Computed values

DFT-r2SCAN run on ordered PbZr0.5Ti0.5O3 [P4mm] finished: vibrational free energy (50 K) = 54 meV/atom, vibrational free energy (100 K) = 50 meV/atom, vibrational free energy (200 K) = 36 meV/atom, vibrational free energy (298 K) = 12 meV/atom, vibrational free energy (600 K) = -97 meV/atom, vibrational free energy (1000 K) = -299 meV/atom
r2SCAN + spin-orbit coupling run on ZnO (zinc monoxide) [P6_3mc], electrons in the conduction band finished: Seebeck coefficient at 300 K (doping 1e+18 per cm³) = -282 μV/K, Seebeck coefficient at 300 K (doping 1e+19 per cm³) = -114 μV/K, Seebeck coefficient at 300 K (doping 1e+20 per cm³) = -30 μV/K
r2SCAN+SOC run on LaFe2Ge2 [I4/mmm], +0.8% [100] uniaxial strain finished: computed band gap = 0.00 eV [observed: unstrained LaFe2Ge2 (I4/mmm): band gap 0 eV (a metal, no gap)]
HSE06, as a correction to r2SCAN+rVV10 run on chalcopyrite BeSiAs2 [I-42d], (110) surface finished: surface ionisation energy by HSE06 = 5.50 eV, surface electron affinity by HSE06 at the most stable face = 3.95 eV
r2SCAN+rVV10 run on RaAg6Cl8 [R-3] finished: mean Bader charge (Ag) = 0.58 e, mean Bader charge (Ra) = 1.66 e, mean Bader charge (Cl) = -0.64 e
r2SCAN+rVV10 run on GdAt2Br [C2/m] finished: Curie Weiss temperature = -4.6 K
DFT-r2SCAN run on Sr3Au4Ga4 [Immm] finished: formation energy = -0.68 eV/atom
r2SCAN with HSE06 band edges run on La2Si2O7 (lanthanum pyrosilicate) [P1], Mg on the La site, site at 0.06 0.53 0.48, multiplicity 1, Wyckoff letter a (remark: further charges may be stable) finished: unpaired electrons (charge 0) = 1, unpaired electrons (charge -1) = 0.00
SevenNet-l3i5 (machine-learned potential) run on Cu5InF8 [R-3m] finished: volume = 13.5 Å³/atom
DFT-PBEsol run on MgSiSe3 [C2/c] finished: formation energy = -0.68 eV/atom
DFT-HSE06 run on K3OBr [Pm-3m], S on the O site, 25% S-doped finished: lattice constant a = 5.389 Å, mean distance from the doped site to its 6 nearest neighbours = 2.966 Å, change in volume per atom = 9.923 %
r2SCAN+rVV10 run on GdBi7MnGe7Te20 [Cm], (001) slab finished: surface energy = 0.15 J/m2